DFT results

crystal; space group; case; functional; remark; result; experiment
Mn2SmSi2 (101); #139; terminated by a half layer of Sm, with Mn beneath; r2SCAN; -; tensile surface stress averaged over directions 0.1 N/m; -
Al2Pt9Ta; #123; -; r2SCAN; -; "interband ε2 (3 eV) 22; interband ε2 (5 eV) 7.5"; -
NbSeBr3; P2/c; -; r2SCAN+rVV10; -; volume 28 Å³/atom; volume = 28.31 Å³/atom (293 K, diffraction)
FeGe; C2/m; (010) surface, ending in FeGe over FeGe; r2SCAN; -; surface energy 1.3 J/m2; -
Cr3C2N; #189; -; r2SCAN; -; formation energy -0.2 eV/atom; -
Rb4GeP4S12; #15; at the r2SCAN+rVV10 geometry; r2SCANh; -; computed band gap 3.1 eV; Rb4GeP4S12 (monoclinic): band gap = 3.0 eV
InCd2RbCl6; #15; -; r2SCAN+rVV10; -; "mean Bader basin volume (Rb) 27.5 Å³; mean Bader basin volume (Cd) 18.1 Å³; mean Bader basin volume (In) 28.0 Å³; mean Bader basin volume (Cl) 31.8 Å³"; -
LaY5N6; #12; -; PBEsol; -; lowest optical phonon at the zone centre (negative if imaginary) -106.5 cm⁻¹; -
CsSnS3; P-1; -; r2SCAN and r2SCAN+rVV10; -; static dielectric constant 9; -
aluminum antimonate; #14; using the ScSbO4 cell parameters; r2SCAN; -; "lowest optical phonon at the zone centre (negative if imaginary) 131.7 cm⁻¹; mean electronic relative permittivity 4.176; long-wavelength refractive index (mean over directions) 2.044"; -
C14 HfMn2; P63/mmc; -; MS2; -; magnetic moment 0.2 μB/atom; -
SnTe2; P-3m1; -; r2SCAN; doubtful: it includes the strain energy of another functional's geometry; formation energy -0.1 eV/atom; -
IrSi(010)/As2S3(010); -; -; r2SCAN+rVV10; this method failed a lab check: work of separation; work of separation 1.24 J/m²; -
Ag9Mg3Y2; #21; -; r2SCAN; -; "colour CIELAB (L*) 86; colour CIELAB (a*) 3; colour CIELAB (b*) 9; colour CIELAB (C*) 10"; -
AgLa; #62; -; r2SCAN; -; "daylight through a 10 nm film 38 %; width of hyperbolic range 0.00 eV; mean interband ε2 from 800 to 2500 nm 45"; -
Sn3Mg2O8; #186; -; Boltzmann equation in r2SCAN+U; -; "share of the lattice thermal conductivity that is tunnelling between modes at 300 K by the Boltzmann equation in r2SCAN+U 3.18 %; ratio of the lattice thermal conductivity in r2SCAN+U at 300 K in the best direction to that in the worst 1.95; lattice thermal conductivity in r2SCAN+U at 300 K in the worst direction 7.28 W/(m K); mean width of the phonons, as a share of their frequency, in r2SCAN+U at 300 K 1.3 %; mean lattice thermal conductivity at 300 K by the Boltzmann equation in r2SCAN+U 11.91 W/(m K)"; -
In4PAs3 (100); #31; d_slab = 6.4 Å; r2SCAN+D3(BJ)-ATM+SOC; doubtful: it includes the strain energy of another functional's geometry; surface energy 0.8 J/m2; -
Sr2BaGe3S9; #2; -; r2SCAN+rVV10; -; "bulk over shear modulus 1.55; longitudinal sound speed 3.88 km/s; transverse sound speed 2.28 km/s; mean sound speed 2.53 km/s; Debye temperature 255 K; minimum lattice thermal conductivity 0.54 W/(m K)"; -
Ni4O5H2; #164; -; r2SCAN+U+rVV10; -; magnetic moment 0.0 μB/atom; -
UPaCaS6; #163; -; r2SCAN+rVV10; -; "site moments (U) 1.17 μB; site moments (S) -0.04 μB"; -
Zn5Cu5Sr2; #47; -; r2SCAN; -; "shear modulus 33.6 GPa; Young's modulus 88.2 GPa; Poisson ratio 0.31; density 6.70 g/cm³; hydrostatic bulk modulus 76.6 GPa; universal anisotropy index 0.22"; -
Pt4PdLa; #65; -; MACE-MPA-0 (machine-learned potential); -; bulk modulus 165 GPa; -
CrCa2N3; #2; T = 300 K; r2SCAN; -; "lattice thermal conductivity 5.9 W/(m K); isotopically pure lattice thermal conductivity 5.9 W/(m K); lattice thermal conductivity in 100 nm grains 4.4 W/(m K); lattice thermal diffusivity 2.6 mm²/s; isochoric heat capacity 2.31 MJ/(m³ K); heat capacity weighted anharmonic linewidth percent of frequency 1.8"; -
ZnPdScY; #216; -; r2SCAN; -; "wavelength (dip in reflectance) 420 nm; reflectance (dip in reflectance) 21 %"; -
Cu3Y3Sb4; #220; electrons as charge carriers; HSE06 + SOC; -; "highest power factor over relaxation time (300 K) 3.9 ×10¹⁰ W/(m K² s); highest power factor over relaxation time (600 K) 10 ×10¹⁰ W/(m K² s); highest power factor over relaxation time (900 K) 20 ×10¹⁰ W/(m K² s)"; -
InAs1−xPx (x = 0.625)/InAs1−xPx (x = 0.1875) interface grown on GaSb(001); -; -; HSE06 + SOC; -; "electron barrier from the first layer into the second -0.202 eV; hole barrier from the first layer into the second -0.088 eV; computed first layer's gap 0.684 eV; computed second layer's gap 0.393 eV"; -
GaNi3Nb2; #69; -; r2SCAN; -; "interband ε2 (3 eV) 20; interband ε2 (5 eV) 11"; -
AlB2PAs2; #44; -; PBEsol; -; lowest optical phonon at the zone centre (negative if imaginary) 140.9 cm⁻¹; -
SiC; -; O migration by the interstitial mechanism, 4H, charge -2; HSE06; this method missed its lab check; migration barrier (within the (0 0 1) plane) 3.10 eV; -
La2Si2O7; C2/m; -; PBEsol; -; electron effective mass 0.61 m_e; -
Ce2(CN2)N2; P-3m1; at 300 K; r2SCAN; -; median speed (heat carriers along the best direction) 2.3 km/s; -
hexagonal germanium dioxide; -; Mg_Ge; r2SCAN; the host may rearrange around Mg_Ge(0); transition level above valence band (0/-1) 1.19 eV; -